Calculated properties

| crystal | symmetry | case | method | remark | result | observed |
|---|---|---|---|---|---|---|
| CaCo2N2 | I4/mcm | - | r²SCAN | - | electrons per atom (filled shells, Co 3d) 7.6; band centre from the Fermi level (filled shells, Co 3d) -2.41 eV; electrons per atom (filled shells, N 2p) 4.3; band centre from the Fermi level (filled shells, N 2p) -5.75 eV | - |
| SnSr2Se3 | P-3m1 | - | r²SCAN+rVV10 | - | energy above hull 51 meV/atom; cohesive energy 4.28 eV/atom; density 4.98 g/cm³; formation energy with spin-orbit coupling -1.695 eV/atom | - |
| WGaCdO5 | C2/c | - | r²SCAN+U | - | electron density of states mass 0.28 m_e; effective density of conduction states at 300 K 3.8e+18 per cm³; distance to the next conduction band of its spin 0.90 eV; distance to the conduction bottom of the other spin 0.25 eV; hole mass 1.9 m_e; hole density of states mass 2.5 m_e | - |
| TiCuS3 | Pnma | - | r²SCAN | - | absorption of a small sphere in water (400 to 700 nm) 18 μm²/μm³; absorption of a small sphere in water (700 to 1350 nm) 11 μm²/μm³ | - |
| rock-salt SrO | Fm-3m | - | SCAN | - | TO phonon at Γ 235 cm⁻¹ | zone-centre TO phonon 227 cm⁻¹ |
| LaHBr2 | R3m | same cell size and shape as LaHCl2 | HSE06+D3 | - | lowest optical phonon at the zone centre (negative if imaginary) 107.6 cm⁻¹ | - |
| PdCuBr4 | C2/m | - | HSE06 | - | sizes of the largest moments within atomic spheres (Cu) 0.55 μB; sizes of the largest moments within atomic spheres (Br) 0.15 μB | - |
| Ga2YLa | P4/mmm | - | r²SCAN | - | density of states within about 0.2 eV of the Fermi level 0.490 states/eV per atom; mean Fermi velocity 4.634 10⁵ m/s; Drude plasma energy (mean over directions) 3.864 eV; Drude plasma energy (in the basal plane) 4.221 eV; Drude plasma energy (along c) 3.028 eV; resistivity times mean free path, ρλ (mean over directions) 19.89 10⁻¹⁶ Ω m² | - |
| Janus SnSeS | - | H in an interstitial position, in the growth environment that most promotes this defect | r²SCAN+rVV10 with HSE06 band edges | further charges may be stable | formation energy with Fermi level at valence band top (charge +1) -0.13 eV | - |
| MnS2 | P42/mnm | - | PBEsol | - | volume 15.6 Å³ per atom | MnS2 (Pa-3): volume 18.76 Å³/atom (diffraction) |
| CaSr3Br8 | I4/mmm | uniaxial [001] strain of +3% | evGW0@PBEsol | - | calculated smallest direct gap 5.971 eV | - |
| AlN | Fm-3m | S on N's site, in the growth that favours it most | r²SCAN with HSE06 band edges | - | formation energy with Fermi level at valence band top (charge +1) 1.37 eV; formation energy with Fermi level at valence band top (charge 0) 6.88 eV; formation energy with Fermi level at valence band top (charge -1) 12.85 eV | - |
| Pu2InK3S6 | C2/m | - | r²SCAN+rVV10 | - | energy above hull 34 meV/atom; cohesive energy 4.27 eV/atom; density 4.88 g/cm³; formation energy with spin-orbit coupling -1.655 eV/atom | - |
| wolframite WNiO4 | - | 600 K | r²SCAN+U | - | lattice thermal conductivity (a) 4.2 W/(m K); lattice thermal conductivity (b) 3.4 W/(m K); lattice thermal conductivity (c) 5.9 W/(m K) | - |
| tetragonal zircon VBiO4 | - | - | Boltzmann equation in r²SCAN | - | share of the lattice thermal conductivity that is tunnelling between modes at 300 K by the Boltzmann equation in r2SCAN 23.32 %; ratio of the best direction's lattice thermal conductivity to the worst's at 300 K by the Boltzmann equation in r2SCAN 1.61; lattice thermal conductivity in its worst direction at 300 K by the Boltzmann equation in r2SCAN 1.57 W/(m K); mean width of the phonons, as a share of their frequency, at 300 K by the Boltzmann equation in r2SCAN 6.57 %; mean lattice thermal conductivity at 300 K by the Boltzmann equation in r2SCAN 1.89 W/(m K); mean lattice thermal conductivity in r2SCAN at 300 K in grains of 20 nm 1.42 W/(m K) | VBiO4 (C2/c): thermal conductivity 1.74 W/(m K) (polycrystal, 96% dense, 295 K, laser flash diffusivity with DSC heat capacity) |
| AlC3N3Cl6 | P-1 | - | r²SCAN+rVV10 | - | formation energy -0.60 eV per atom | - |
| TmWO3(PO4) | P-1 | - | r²SCAN+rVV10 | - | density 6.68 g/cm³; energy above competing phases 74 meV/atom | - |
| L10 CoPt | P4/mmm | - | r²SCAN | - | unscreened plasma energy of free electrons 6.97 eV; least unscreened plasma energy over polarisations 6.36 eV; plasmonic quality −ε1/ε2 at 633 nm 0.24; sunlight absorbed by an opaque piece 32 %; daylight through a 10 nm film 16 %; width of hyperbolic range 0.00 eV | - |
| Ni3W4 | P6/mmm | - | EAM (force field) | - | lowest optical phonon at the zone centre (negative if imaginary) 98.91 cm⁻¹ | - |
| CeLiOTe | P4/nmm | - | r²SCAN | - | volume 21.2 Å³ per atom | - |
| HoLiGe | P-62m | - | r²SCAN | - | formation energy -0.81 eV per atom | - |
| IrCo5Ag2 | Amm2 | -1% uniaxial strain along [001] | PBEsol | - | volume 12.6 Å³ per atom | - |
| Al4BeSc5 | P4/mmm | - | r²SCAN | - | resistivity times mean free path along worst axis 31.1 ×10⁻¹⁶ Ω m² | - |
| Co7CuCa4Sr4O24 | Cm | - | r²SCAN+U | - | formation energy -1.83 eV per atom | - |